r²SCAN gives SrSO4 (P6222) a density of 3.03 g/cm³, an energy above competing phases of 21 meV/atom and a cohesive energy of 5.09 eV/atom. In the lab, SrSO4 (celestine, Pnma) shows a density of 3.955 g/cm³ (single crystal, 293 K). PBEsol gives LiSc(CN2)2 (C2/m) a density of 2.45 g/cm³. r²SCAN+rVV10 predicts that Pd2B(010) surface (Pnnm, #58) has a surface energy of 2.04 J/m2. PBE gives NaGdF4 (I41/a, #88) a formation energy of -3.64 eV/atom. Measurements on NaGdF4 (alloy, P-6) find a formation enthalpy of -2306 kJ/mol (298 K, oxide melt solution calorimetry). r²SCAN predicts that SrNiN (P42/mmc, #131) has a phonon-limited resistivity at 300 K along the best direction of 3.35 μΩ cm, a ratio of the highest to the lowest resistivity by direction of 33.42, a phonon-limited resistivity at 77 K by Ziman's formula in r2SCAN of 0.52 μΩ cm, a rise of the phonon-limited resistivity with temperature at 300 K in r2SCAN of 0.44 % per K, a Drude lifetime of the electrons at 300 K in r2SCAN of 68.3 fs and a plasma energy in r2SCAN of 3.81 eV. r²SCAN+rVV10 predicts that TiTcS2Br2 (Imm2, #44) has a volume of 20.6 Å³/atom. r²SCAN+rVV10 predicts that Rb2AgAuCl6 (C2/m, #12) has a volume of 27.3 Å³/atom. PBE0@PBE predicts that AuAlSe2 (Pmn21, #31) (ε_[100] = -2.4%, uniaxial) (remark: doubtful: the step to a band edge, which was taken from another method's bands, may not hold here) has a calculated band gap of 1.50 eV.